MS2 predicts that Tl substituting for Ge in a sheet of GeSe (25% Tl) has a calculated largest energy gap near the Fermi level of 0.504 eV and a calculated energy gap between occupied and unoccupied states of 0.000 eV.
PBE0+D4 gives trigonal In2Ga2SSe3 [#156] a calculated largest energy gap near the Fermi level of 1.828 eV and a calculated energy gap between occupied and unoccupied states of 1.828 eV.
PBEsol predicts that a neutral O interstitial in ilmenite-type ZnTiO3 [R-3] (40-atom cell) has a calculated largest energy gap near the Fermi level of 2.794 eV and a calculated energy gap between occupied and unoccupied states of 2.794 eV. As measured, undoped ZnTiO3 (R-3) has a band gap of 3.06 eV.
HSE06 predicts that a N atom occupying an O lattice site (site 1 of 3) in monoclinic Si2GeO6 [#5] (doped with 16.7% nitrogen) (remark: doubtful) has a calculated largest energy gap near the Fermi level of 2.891 eV.
r2SCAN+D3(BJ) gives trigonal gallium aluminum nitride GaAl2N3 [#156] a calculated largest energy gap near the Fermi level of 3.463 eV and a calculated energy gap between occupied and unoccupied states of 3.463 eV. Experimentally, GaAl2N3 (alloy, P63mc) has a band gap of 4.87 eV (film, optical transmittance and reflectance).
HSE06 predicts that a neutral Zn vacancy (site 1 of 2) in Mg2CdZnO4 [Cm] (32-atom cell) has a calculated largest energy gap near the Fermi level of 2.002 eV, a calculated energy gap between occupied and unoccupied states of 0.000 eV, a cell spin magnetic moment of 2 Bohr magnetons and a highest spin moment of any atom of 0.376 Bohr magnetons.
revPBE gives Cd3ZnSe3Te [P3m1] a calculated largest energy gap near the Fermi level of 0.896 eV and a calculated energy gap between occupied and unoccupied states of 0.896 eV.
RPBE gives neutral Li at an interstitial site in cubic Na3SbO3 [#217] (calculated in a cell of 28 atoms) a calculated largest energy gap near the Fermi level of 2.367 eV and a calculated energy gap between occupied and unoccupied states of 0.241 eV.
r2SCANh predicts that a Ga atom occupying a Hf lattice site in cubic titanium hafnium oxide TiHfO4 [#216] (on 1 of 4 sublattice sites) has a calculated largest energy gap near the Fermi level of 5.268 eV, a calculated energy gap between occupied and unoccupied states of 0.000 eV and a highest spin moment of any atom of 0.141 Bohr magnetons. When TiHfO4 (orthorhombic, Pbcn) is measured, the optical gap is 3.42 eV (film, as deposited, indirect allowed transition, XPS Hf:Ti 0.48:0.52, optical absorption).
HSE06@PBE gives orthorhombic tridymite (silicon(IV) oxide) [#20] a calculated largest energy gap near the Fermi level of 7.412 eV and a calculated energy gap between occupied and unoccupied states of 7.412 eV. In the lab, SiO2 (amorphous, fused silica) shows a band gap of 8.9 eV.
HSE03 gives a N atom occupying an O lattice site (site 1 of 3) in orthorhombic sodium manganese oxide Na5MnO4 [#31] (doped with 12.5% nitrogen) (remark: doubtful) a calculated largest energy gap near the Fermi level of 1.625 eV.
HSE06@PBE gives a neutral N interstitial in β-Si3N4 [P63/m] (28-atom cell) (remark: doubtful) a calculated largest energy gap near the Fermi level of 2.212 eV. In experiments on undoped Si3N4 (amorphous), the band gap is 5.0 eV (approximate value).
r²SCAN gives cubic cesium hexachloroplatinate(IV) [#225] a calculated largest energy gap near the Fermi level of 2.294 eV and a calculated energy gap between occupied and unoccupied states of 2.294 eV. In the lab, it shows an optical gap of 2.16 eV (powder).
HSE06@PBE gives a Ge atom occupying a Zr lattice site in rutile-type zirconium(IV) oxide (on 1 of 8 sublattice sites) a calculated largest energy gap near the Fermi level of 4.631 eV and a calculated energy gap between occupied and unoccupied states of 4.631 eV. Measurements on undoped ZrO2 (phase not stated) find a band gap of 5.8 eV (indirect).
r2SCAN+rVV10 predicts that an As atom occupying a Se lattice site (next to 3 Mo) in hexagonal tungsten molybdenum selenide WMoSe4 [#187] (on 1 of 16 sublattice sites) has a calculated largest energy gap near the Fermi level of 0.828 eV and a calculated energy gap between occupied and unoccupied states of 0.000 eV. Experimentally, Mo0.5W0.5Se2 (monolayer, P63/mmc) has an optical gap of 1.65 eV (monolayer, 12 K, photoluminescence).
PBE+D3(BJ) gives a Sb atom occupying a Ge lattice site in rhombohedral Cd2SnGeO6 [#146] (on 1 of 4 sublattice sites) a calculated largest energy gap near the Fermi level of 0.502 eV and a calculated energy gap between occupied and unoccupied states of 0.000 eV.
PBE+D3(BJ) gives zinc blende gallium monoarsenide a calculated largest energy gap near the Fermi level of 0.379 eV and a calculated energy gap between occupied and unoccupied states of 0.379 eV. Experimentally, it has a band gap of 1.42 eV (sphalerite, 298 K).
PBE0 gives a Cl atom occupying an O lattice site (site 2 of 2) in tetragonal strontium calcium gold oxide SrCaAu4O8 [#82] (doped with 6.25% chlorine) a calculated largest energy gap near the Fermi level of 2.025 eV, a calculated energy gap between occupied and unoccupied states of 0.000 eV, a cell spin magnetic moment of 0.997 Bohr magnetons and a highest spin moment of any atom of 0.324 Bohr magnetons.
LDA predicts that a Cl atom occupying an I lattice site (next to 3 Mn) in rhombohedral lead manganese iodide PbMnI4 [#166] (on 1 of 16 sublattice sites) has a calculated largest energy gap near the Fermi level of 1.336 eV and a calculated energy gap between occupied and unoccupied states of 1.336 eV.
PBEsol predicts that Suzuki phase Na6CdCl8 has a calculated largest energy gap near the Fermi level of 3.985 eV and a calculated energy gap between occupied and unoccupied states of 3.985 eV.
HSE06 gives MgGeO3 [C2/m] a calculated largest energy gap near the Fermi level of 4.718 eV and a calculated energy gap between occupied and unoccupied states of 4.718 eV. Measurements on MgGeO3 (Pbca) find an optical gap of 5.68 eV (polycrystal, 295 K, diffuse reflectance).
HSE06 predicts that Se substituting for N (site 6 of 8) in Ge3Si3N8 [Pm] (1 in 16) has a calculated largest energy gap near the Fermi level of 1.685 eV, a calculated energy gap between occupied and unoccupied states of 0.727 eV, a cell spin magnetic moment of 0.998 Bohr magnetons and a highest spin moment of any atom of 0.265 Bohr magnetons.
HSE06 gives a neutral Si vacancy defect in tetragonal GeSi2N4 [#122] (calculated in a cell of 28 atoms) a calculated largest energy gap near the Fermi level of 2.097 eV, a calculated energy gap between occupied and unoccupied states of 1.510 eV, a cell spin magnetic moment of 4 Bohr magnetons and a highest spin moment of any atom of 0.524 Bohr magnetons.
HSE06 predicts that Sn substituting for Sb (3-fold site) in a sheet of Sb2S3 (1 in 12) has a calculated largest energy gap near the Fermi level of 0.851 eV, a calculated energy gap between occupied and unoccupied states of 0.646 eV and a highest spin moment of any atom of 0.259 Bohr magnetons.
vdW-DF-C09 predicts that a vanadium atom occupying a W lattice site in 2H-tungsten(IV) selenide [#194] (12.5% V doping, -0.5% biaxial strain in the (0001) plane) (remark: doubtful: the moment doesn't fit the electron count, so bands are partly filled on this k-mesh) has a calculated largest energy gap near the Fermi level of 0.679 eV and a calculated energy gap between occupied and unoccupied states of 0.000 eV. Measurements on undoped WSe2 (P63/mmc) find a band gap of 1.2 eV (indirect).
RPBE gives a Cl atom occupying a S lattice site in orthorhombic Pb4SSeTe2 [#69] (doped with 25% chlorine) a calculated largest energy gap near the Fermi level of 0.410 eV and a calculated energy gap between occupied and unoccupied states of 0.000 eV.
LDA predicts that hexagonal WO3 [P6/mmm] has a calculated largest energy gap near the Fermi level of 0.464 eV and a calculated energy gap between occupied and unoccupied states of 0.464 eV. As measured, WO3 (hexagonal, P6/mmm) has an optical gap of 3.17 eV (nanostructure, hydrothermal nanosheet film grown with 20% ethanol, UV-Vis Tauc plot).
r2SCAN+rVV10 predicts that tetragonal manganese(II) aluminate [#141] has a calculated largest energy gap near the Fermi level of 3.177 eV and a calculated energy gap between occupied and unoccupied states of 3.177 eV.